First-principles data

| Compound | Space group | Functional | Estimated Stokes shift of Ce³⁺ [eV] | Estimated width of each of Ce³⁺'s two emission bands at 300 K [meV] |
|---|---|---|---|---|
| monoclinic Rb$_2$GdLuO$_4$ | #10 | an estimate of Ce³⁺'s light (PBEsol ΔSCF and a learned potential's force constants) | 0.24 | 212 |
| monoclinic K$_3$GdF$_6$ | #14 | an estimate of Ce³⁺'s light (PBEsol ΔSCF and a learned potential's force constants) | 0.16 | 163 |